{"formula": "YZnSn", "sg": "P6₃/mmc", "xc": "r2SCAN", "convex hull distance ΔE_hull [meV/atom]": 0.0, "cohesive energy Ec [eV atom⁻¹]": 3.64, "D(EF) [per eV per atom]": 0.15, "bare Sommerfeld coefficient [mJ/(mol K²)]": 1.08, "mass density [g/cm^3]": 6.53, "E_form (SOC) [eV atom⁻¹]": -0.687}
{"formula": "InGa3Al2Sb6", "sg": "Pmm2", "xc": "r2SCAN", "lowest zone-centre optic mode frequency (negative when imaginary) [cm^-1]": 38.63, "orientation-averaged linear thermal expansion coefficient αL(300 K) [ppm/°C]": 5.499, "Grüneisen γ(300 K)": 0.666, "molar heat capacity at constant pressure and 300 K [J/(mol K)]": 282.7, "absolute entropy at 298.15 K [J/(mol K)]": 447.4}
{"formula": "UIn₃", "sg": "Pm3̄m", "xc": "r2SCAN", "convex hull distance ΔE_hull [meV/atom]": 0.0, "cohesive energy Ec [eV atom⁻¹]": 3.47, "D(EF) [per eV per atom]": 0.46, "bare Sommerfeld coefficient [mJ/(mol K²)]": 4.32, "mass density [g/cm^3]": 9.74, "E_form (SOC) [eV atom⁻¹]": -0.303, "measured": "Sommerfeld coefficient = 40 mJ/(mol K²), formation enthalpy = -63.7 kJ/mol (AuCu3 type, 298 K, dynamic differential calorimetry)"}
{"formula": "Ag₆NiF₁₂", "sg": "R3̄", "xc": "r²SCAN+U", "convex hull distance ΔE_hull [meV/atom]": 14, "D(EF) [per eV per atom]": 0.36, "bare Sommerfeld coefficient [mJ/(mol K²)]": 16.1, "mass density [g/cm^3]": 5.78}
{"formula": "NbMnRhGa", "sg": "F4̄3m", "xc": "r2SCAN", "convex hull distance ΔE_hull [meV/atom]": 149, "cohesive energy Ec [eV atom⁻¹]": 4.85, "D(EF) [per eV per atom]": 0.69, "bare Sommerfeld coefficient [mJ/(mol K²)]": 6.52, "mass density [g/cm^3]": 9.00}
{"formula": "ScAg₂In", "sg": "Fm3̄m", "xc": "r2SCAN", "convex hull distance ΔE_hull [meV/atom]": 0.0, "cohesive energy Ec [eV atom⁻¹]": 3.38, "D(EF) [per eV per atom]": 0.38, "bare Sommerfeld coefficient [mJ/(mol K²)]": 3.56, "mass density [g/cm^3]": 8.15}
{"formula": "silver nickel oxide (AgNiO2)", "sg": "C2/m", "xc": "PBEsol+DMFT", "electronic specific heat coefficient [mJ/(mol K²)]": 8.048}
{"formula": "Ba₂SbAs", "sg": "Cmcm", "xc": "r²SCAN+rVV10", "convex hull distance ΔE_hull [meV/atom]": 65, "cohesive energy Ec [eV atom⁻¹]": 3.78, "D(EF) [per eV per atom]": 0.05, "bare Sommerfeld coefficient [mJ/(mol K²)]": 0.44, "mass density [g/cm^3]": 5.40, "E_form (SOC) [eV atom⁻¹]": -1.208}